DFT results

| crystal | space group | case | theory | remark | result | experimental value |
|---|---|---|---|---|---|---|
| CoCu | P-3m1 | at 10 GPa | PBEsol+DMFT | - | electronic specific heat coefficient 15.588 mJ/(mol K²) | - |
| PdSn₄ IMC | - | - | r2SCAN meta-GGA | - | volume change on formation from the elements -3.63 %; formation energy relative to the pure elements -121.0 kJ/mol; E(compound) − E(competing phases) 0.305 kJ/mol | - |
| Nb5N6 | P63/mcm | - | r2SCAN meta-GGA | - | vibrational entropy at 50 K 7 J/(mol K); vibrational entropy at 100 K 36 J/(mol K); vibrational entropy at 200 K 111 J/(mol K); vibrational entropy at 298 K 182 J/(mol K); vibrational entropy at 600 K 343 J/(mol K); vibrational entropy at 1000 K 476 J/(mol K) | - |
| Y₆IrO₁₂ | R-3 | - | r2SCAN, quasi-harmonic to first order, at constant pressure, with the electrons' part, if any | - | constant-pressure heat capacity C_p at 300 K computed with the r2SCAN functional 380 J/(mol K) | - |
| VNi₂Ge | I4/mmm | - | PBEsol+DMFT | - | electronic specific heat coefficient 19.804 mJ/(mol K²) | - |
| Mn₂CrSi | Fm-3m | - | r2SCAN meta-GGA | - | energy above the hull (EAH) 142 meV per atom; E_coh 3.77 eV atom⁻¹; density of states at the Fermi level 0.94 per eV per atom; Sommerfeld constant without mass enhancement 8.80 mJ/(mol K²); density 5.83 g/cm^3 | - |
| RhNiZn2 | I4/mmm | - | PBEsol+DMFT | - | electronic specific heat coefficient 4.716 mJ/(mol K²) | - |
| CsCoS₂ | Immm | - | PBEsol+DMFT | - | electronic specific heat coefficient 21.760 mJ/(mol K²) | - |
| HfV2Se6 | C2/m | - | PBEsol+DMFT | - | electronic specific heat coefficient 35.289 mJ/(mol K²) | - |
| HfPd₆Al | P4/mmm | - | r2SCAN meta-GGA | - | energy above the hull (EAH) 3 meV per atom; E_coh 5.09 eV atom⁻¹; density of states at the Fermi level 0.32 per eV per atom; Sommerfeld constant without mass enhancement 6.00 mJ/(mol K²); density 11.56 g/cm^3; spin-orbit-corrected formation energy per atom -0.770 eV atom⁻¹ | - |
| MnFe₆Al₅ | Cmmm | -3% biaxial strain parallel to (001), zero out-of-plane strain | PBEsol+DMFT | - | electronic specific heat coefficient 126.0 mJ/(mol K²) | - |
| YOF | P2₁/c | - | r2SCAN meta-GGA | - | vibrational entropy at 50 K 3.3 J/(mol K); vibrational entropy at 100 K 15.0 J/(mol K); vibrational entropy at 200 K 42.0 J/(mol K); vibrational entropy at 298 K 64.8 J/(mol K); vibrational entropy at 600 K 111.9 J/(mol K); vibrational entropy at 1000 K 148.8 J/(mol K) | - |
| La₂Pd₂In | P4/mbm | - | r2SCAN meta-GGA | - | energy above the hull (EAH) 0.0 meV per atom; E_coh 4.59 eV atom⁻¹; density of states at the Fermi level 0.62 per eV per atom; Sommerfeld constant without mass enhancement 7.25 mJ/(mol K²); density 8.09 g/cm^3 | - |
| Li₂₃Sr₆ | Fm-3m | - | r2SCAN meta-GGA | - | energy above the hull (EAH) 0.0 meV per atom; E_coh 1.63 eV atom⁻¹; density of states at the Fermi level 0.62 per eV per atom; Sommerfeld constant without mass enhancement 42.0 mJ/(mol K²); density 1.37 g/cm^3 | - |
| Ir₃NiCu₂ | P4mm | - | PBEsol+DMFT | - | electronic specific heat coefficient 16.194 mJ/(mol K²) | - |
| CaLa₂PtO₆ | P2₁/c | - | r2SCAN meta-GGA | - | vibrational entropy at 50 K 18 J/(mol K); vibrational entropy at 100 K 63 J/(mol K); vibrational entropy at 200 K 154 J/(mol K); vibrational entropy at 298 K 228 J/(mol K); vibrational entropy at 600 K 383 J/(mol K); vibrational entropy at 1000 K 505 J/(mol K) | - |
| TiIrGe | F-43m | - | PBEsol+DMFT | - | electronic specific heat coefficient 12.855 mJ/(mol K²) | - |
| Pd₈Ag | I4/mmm | - | PBEsol+DMFT | - | electronic specific heat coefficient 34.182 mJ/(mol K²) | - |
| LiSr₃In₂ | P-3m1 | - | r2SCAN meta-GGA | - | energy above the hull (EAH) 15 meV per atom; E_coh 2.36 eV atom⁻¹; density of states at the Fermi level 0.55 per eV per atom; Sommerfeld constant without mass enhancement 7.80 mJ/(mol K²); density 4.04 g/cm^3 | - |
| Co₄Al₃Ge | P4/mmm | - | PBEsol+DMFT | - | electronic specific heat coefficient 22.320 mJ/(mol K²) | - |
| Y₃AgGa₁₂ | P4/mmm | - | r2SCAN meta-GGA | - | energy above the hull (EAH) 85 meV per atom; E_coh 3.44 eV atom⁻¹; density of states at the Fermi level 0.31 per eV per atom; Sommerfeld constant without mass enhancement 11.5 mJ/(mol K²); density 6.68 g/cm^3 | - |
| BaY3Ru | Pmma | (001) surface, 6.6 Å film | PBEsol+DMFT | - | electronic specific heat coefficient 19.185 mJ/(mol K²) | - |
| Ce₂Rh₃Si₅ | Ibam | - | r2SCAN meta-GGA | - | energy above the hull (EAH) 0.0 meV per atom; E_coh 5.77 eV atom⁻¹; density of states at the Fermi level 0.63 per eV per atom; Sommerfeld constant without mass enhancement 14.9 mJ/(mol K²); density 7.16 g/cm^3 | Sommerfeld coefficient 47 mJ/(mol K²) (below about 12 K, from the heat capacity, on a polycrystal) |
| SiO2 | C2221 | at 4 GPa | r2SCAN meta-GGA | - | wavenumber of the lowest-lying optical phonon at the Brillouin zone centre (negative if imaginary) 56.29 cm-1; directionally averaged linear coefficient of thermal expansion (CTE) at 300 K 10.43 ppm/K; overall Grueneisen parameter (T = 300 K) 0.670; constant-pressure heat capacity at 300 K 43.71 J/(mol K); absolute entropy at 298.15 K 42.48 J/(mol K) | SiO2 (amorphous) at ambient pressure: linear thermal expansion coefficient 0.55 10⁻⁶/K (bulk); SiO2 (quartz, P3121) at ambient pressure: Grüneisen parameter 0.667 (thermal Grüneisen parameter), standard entropy 41.84 J/(mol K) (298.15 K); SiO2 (α-tridymite) at ambient pressure: heat capacity 44.6 J/(mol K) |
| CaRuSn | P4/nmm | - | PBEsol+DMFT | - | electronic specific heat coefficient 2.406 mJ/(mol K²) | - |
| AlNbO4 | I41md | - | r2SCAN meta-GGA | - | wavenumber of the lowest-lying optical phonon at the Brillouin zone centre (negative if imaginary) 77.75 cm-1; directionally averaged linear coefficient of thermal expansion (CTE) at 300 K 6.650 ppm/K; CTE perpendicular to c at 300 K 6.909 ppm/K; linear expansion coefficient α_∥c at 300 K 6.131 ppm/K; overall Grueneisen parameter (T = 300 K) 1.590; constant-pressure heat capacity at 300 K 107.22 J/(mol K) | AlNbO4 (C2/m): heat capacity 98.88 J/(mol K) (polycrystal, 273 K, DSC) |
| Ta₃Mo₂Fe | P4/mmm | (110)-oriented surface, 4.5 Å thick film | PBEsol+DMFT | - | electronic specific heat coefficient 23.784 mJ/(mol K²) | - |
| Gd₃Co₃Ga | Cmcm | - | r2SCAN meta-GGA | - | energy above the hull (EAH) 52 meV per atom; E_coh 4.37 eV atom⁻¹; density of states at the Fermi level 0.67 per eV per atom; Sommerfeld constant without mass enhancement 11.13 mJ/(mol K²); density 8.64 g/cm^3 | - |
| a-Si₀.₅₃B₀.₃₆Zr₀.₁₁O₁.₈₂ | - | - | r2SCAN+rVV10 | a learned potential made the glass; the cells have voids | vibrational entropy (300 K) 1.74 k_B per atom; energy of zero-point motion 109 meV per atom | - |
| Ag₂Au₄Al | Cmmm | - | r2SCAN meta-GGA | - | energy above the hull (EAH) 83 meV per atom; E_coh 3.39 eV atom⁻¹; density of states at the Fermi level 0.24 per eV per atom; Sommerfeld constant without mass enhancement 3.99 mJ/(mol K²); density 14.08 g/cm^3; spin-orbit-corrected formation energy per atom -0.105 eV atom⁻¹ | - |
| VCo₄Ni₁₅ | P4/mmm | - | r2SCAN meta-GGA | - | energy above the hull (EAH) 32 meV per atom; E_coh 4.69 eV atom⁻¹; density of states at the Fermi level 1.11 per eV per atom; Sommerfeld constant without mass enhancement 52.2 mJ/(mol K²); density 9.05 g/cm^3 | - |
| Ag6Zn5Sn | P2/m | - | r2SCAN meta-GGA | - | energy above the hull (EAH) 70 meV per atom; E_coh 2.29 eV atom⁻¹; density of states at the Fermi level 0.25 per eV per atom; Sommerfeld constant without mass enhancement 7.0 mJ/(mol K²); density 9.16 g/cm^3; spin-orbit-corrected formation energy per atom 0.027 eV atom⁻¹ | - |